In the gas phase, lithium has a first ionisation energy of 5.39 eV as a free atom.

The element beryllium has a first ionisation energy of 9.32 eV.

The element boron has a first ionisation energy of 8.30 eV.

The measured first ionisation energy of carbon is 11.26 eV.

In the gas phase, nitrogen has a first ionisation energy of 14.53 eV as a free atom.

The first ionisation energy of oxygen is 13.62 eV.

The first ionisation energy of fluorine is 17.42 eV.

The element neon has a first ionisation energy of 21.56 eV.

In the gas phase, sodium has a first ionisation energy of 5.14 eV as a free atom.

For magnesium, the first ionisation energy is 7.65 eV.